Simulation summary

intermetallic Ni2In [Fd-3m, cubic]; GGA-PBEsol; mean atomic volume: 13 Å³ per atom; vs expt.: Ni2In (P63/mmc): volume = 12.97 Å³/atom (diffraction)